Calculated properties

- NbMoSSe3 in Pmm2, As substituting for S, 1 in 4: rVV10 average DOS within approximately ±0.4 eV of the Fermi level 0.605 states/eV per atom
- Ca$_{3}$La$_{2}$Ir$_{2}$ in C2/m, #12: r2SCAN mean atoms-in-molecules (AIM) basin volume for Ca 20.8 Å^3, mean atoms-in-molecules (AIM) basin volume for La 31.9 Å^3, mean atoms-in-molecules (AIM) basin volume for Ir 41.9 Å^3
- Mg$_{3}$Zn$_{2}$Ga$_{3}$ in Cmcm, #63: r2SCAN Im ε$_{inter}$ at ħω = 0.5 eV 96, Im ε$_{inter}$ at ħω = 0.75 eV 64, Im ε$_{inter}$ at ħω = 1 eV 48, Im ε$_{inter}$ at ħω = 1.25 eV 48, Im ε$_{inter}$ at ħω = 1.5 eV 41, Im ε$_{inter}$ at ħω = 2 eV 29
- Fe6AlSi in P4/mmm: r2SCAN V$_{zz}$ at the Al nucleus -0.52 ×10²¹ V/m², EFG asymmetry parameter η at the Al site 0.00, absolute value of the nuclear quadrupole coupling constant of aluminum 1.85 MHz, maximum aluminum nuclear quadrupole resonance (NQR) frequency 0.556 MHz, V$_{zz}$ at the Si nucleus -0.11 ×10²¹ V/m², EFG asymmetry parameter η at the Si site 0.00
- Heusler Co$_{2}$MnSi: r2SCAN magnetic moment per atom 1.25 μB/atom [experiment: saturation moment per atom = 1.268 μB (L2_1 full Heusler, 4 K, neutron diffraction)]
- Ag2CuPSe4 in I-4: r²SCAN shifted to the HSE06 gap calculated energy difference ΔE (absorption onset minus band gap) 0.03 eV, direct absorption onset at α = 10 μm⁻¹ 2.03 eV, 589 nm absorption coefficient due to k-conserving transitions 13 per μm, limiting efficiency of a 0.5-micrometre-thick solar cell based on the direct absorption spectrum 31.7 %
- Ba$_{3}$Hf$_{2}$VO$_{9}$ in C2/m, #12: HSE06 calculated band gap E$_{g}$ 2.69 eV
- BaTiGe$_{2}$O$_{7}$ in C2, #5: r2SCAN V$_{zz}$ at the Ba nucleus -18.0 ×10²¹ V/m², EFG asymmetry parameter η at the Ba site 0.59, absolute value of the nuclear quadrupole coupling constant of barium 103 MHz, maximum barium nuclear quadrupole resonance (NQR) frequency 54.3 MHz, V$_{zz}$ at the Ti nucleus -6.69 ×10²¹ V/m², EFG asymmetry parameter η at the Ti site 0.26
- CsRbSe in F$\bar{4}$3m, #216: SevenNet-0 (machine-learned potential) minimum optical phonon frequency ω$_{min}$ at the Γ point (imaginary modes negative) 54.03 cm⁻¹
- BiIr2O6 (bismuth iridium oxide) in No. 162: r2SCAN formation energy per atom -0.94 eV atom⁻¹
- Lu$_{6}$Zn$_{4}$CdSi in Cmmm, #65, lattice fixed to that of Sc$_{6}$Zn$_{4}$CdSi: r2SCAN Debye temperature from elastic constants 280.1 K
- Y4AsSbBi2 in P2/m, on the lattice of Sc4AsSbBi2: PBEsol calculated band gap E$_{g}$ 0.00 eV
- PtVSe4 (platinum vanadium selenide) in No. 8: r²SCAN+rVV10 Pt 5d PDOS per atom integrated over occupied states 8.4, platinum 5d band centre (filled states only, valence band top at zero) -4.58 eV, V 3d PDOS per atom integrated over occupied states 3.8, vanadium 3d band centre (filled states only, valence band top at zero) -2.09 eV, Se 4p PDOS per atom integrated over occupied states 4.3, selenium 4p band centre (filled states only, valence band top at zero) -3.32 eV
- Ru5Si3 in Pbam, (041) surface, ending in Ru2Si over RuSi: r2SCAN work function Φ 4.83 eV
- sillenite-type bismuth silicon oxide: optB88-vdW elastic tensor component C$_{33}$ 125 GPa, elastic tensor component C$_{44}$ 25.5 GPa, elastic tensor component C$_{66}$ 25.5 GPa [experiment: C44 = 24.7 GPa]
- a-ZrO$_{2}$ with a crystalline Zr$_{3}$TiC$_{4}$ overlayer, with 7 interfacial O atoms per nm²: r2SCAN (remark: a learned potential made the glass) vacuum work function of the separated metal slab 5.169 eV